KVO2(SO4) in P2_12_12_1 was studied in r2SCAN, where its pressure derivative of the band gap equals 72.5 meV/GPa, its computed derivative of the band gap with respect to ln V equals -1.99 eV, its computed rate of change of the minimum vertical gap with the natural logarithm of volume equals -2.24 eV and its K equals 27.5 GPa. Within r2SCAN, AgCrSe2 in R3m is found to have a pressure derivative of the band gap of 8.3 meV/GPa, a computed derivative of the band gap with respect to ln V of -0.62 eV, a computed rate of change of the minimum vertical gap with the natural logarithm of volume of -0.46 eV, a logarithmic volume derivative of the magnetic moment of 0.47 and a K of 74.6 GPa. In experiments on it, the bulk modulus is 57.8 GPa (roughly, at room temperature, from ultrasonic speeds of sound). Ba(NO2)2·H2O in P6_5 was studied in r2SCAN, where its pressure derivative of the band gap equals -50.9 meV/GPa, its computed derivative of the band gap with respect to ln V equals 1.38 eV, its computed rate of change of the minimum vertical gap with the natural logarithm of volume equals 1.16 eV and its K equals 27.0 GPa. Zr2RuPtBi2 in I-42d was studied in r2SCAN, where its pressure derivative of the band gap equals 55.4 meV/GPa, its computed derivative of the band gap with respect to ln V equals -7.45 eV, its computed rate of change of the minimum vertical gap with the natural logarithm of volume equals -7.45 eV and its K equals 134 GPa. CsRbS in P4/nmm was studied in r2SCAN+rVV10, where its pressure derivative of the band gap equals 116 meV/GPa, its computed derivative of the band gap with respect to ln V equals -2.05 eV, its computed rate of change of the minimum vertical gap with the natural logarithm of volume equals -2.11 eV and its K equals 17.7 GPa. Within r2SCAN, CaBiO3 in C2/c is found to have a pressure derivative of the band gap of 7.6 meV/GPa, a computed derivative of the band gap with respect to ln V of -0.92 eV, a computed rate of change of the minimum vertical gap with the natural logarithm of volume of -1.36 eV and a K of 120 GPa. K2Ce(PO4)2 in P2_1/c was studied in r2SCAN, where its pressure derivative of the band gap equals 35.7 meV/GPa, its computed derivative of the band gap with respect to ln V equals -1.97 eV, its computed rate of change of the minimum vertical gap with the natural logarithm of volume equals -2.02 eV and its K equals 55.2 GPa. As measured, it has a bulk modulus of 52 GPa (monoclinic, high-pressure powder XRD). LaMgCuP2 in P3m1 was studied in r2SCAN, where its pressure derivative of the band gap equals -11.0 meV/GPa, its computed derivative of the band gap with respect to ln V equals 0.88 eV, its computed rate of change of the minimum vertical gap with the natural logarithm of volume equals 1.10 eV and its K equals 80.3 GPa. Within r2SCAN, LiBr·H2O in Cmcm is found to have a pressure derivative of the band gap of 142 meV/GPa, a computed derivative of the band gap with respect to ln V of -3.64 eV, a computed rate of change of the minimum vertical gap with the natural logarithm of volume of -3.84 eV and a K of 25.6 GPa. NaInBr4 in P2_12_12_1 was studied in r2SCAN+rVV10, where its pressure derivative of the band gap equals -80.4 meV/GPa, its computed derivative of the band gap with respect to ln V equals 1.13 eV, its computed rate of change of the minimum vertical gap with the natural logarithm of volume equals 1.18 eV and its K equals 14.0 GPa. PbSnTe2 in R3m was studied in r2SCAN+rVV10, where its pressure derivative of the band gap equals -283 meV/GPa, its computed derivative of the band gap with respect to ln V equals 8.06 eV and its K equals 28.5 GPa. BaCuCrSe3 in P2_1/m was studied in r2SCAN, where its pressure derivative of the band gap equals 28.1 meV/GPa, its computed derivative of the band gap with respect to ln V equals -1.41 eV, its computed rate of change of the minimum vertical gap with the natural logarithm of volume equals -1.41 eV, its logarithmic volume derivative of the magnetic moment equals 0.39 and its K equals 50.3 GPa. Tl3Ba2PaS6 in C2/m was studied in r2SCAN+rVV10, where its pressure derivative of the band gap equals -46.9 meV/GPa, its computed derivative of the band gap with respect to ln V equals 1.63 eV, its computed rate of change of the minimum vertical gap with the natural logarithm of volume equals 2.26 eV and its K equals 34.8 GPa. Within r2SCAN+rVV10, Cd4Te3S in Pmm2 is found to have a pressure derivative of the band gap of 46.6 meV/GPa, a computed derivative of the band gap with respect to ln V of -2.17 eV, a computed rate of change of the minimum vertical gap with the natural logarithm of volume of -2.17 eV and a K of 46.4 GPa. BaCuCrS3 in Cmcm was studied in r2SCAN, where its pressure derivative of the band gap equals 28.3 meV/GPa, its computed derivative of the band gap with respect to ln V equals -1.93 eV, its computed rate of change of the minimum vertical gap with the natural logarithm of volume equals -1.66 eV, its logarithmic volume derivative of the magnetic moment equals 0.43 and its K equals 68.2 GPa. Within r2SCAN, tetragonal dicopper sulfide is found to have a pressure derivative of the band gap of 30.0 meV/GPa, a computed derivative of the band gap with respect to ln V of -3.05 eV, a computed rate of change of the minimum vertical gap with the natural logarithm of volume of -4.05 eV and a K of 102 GPa.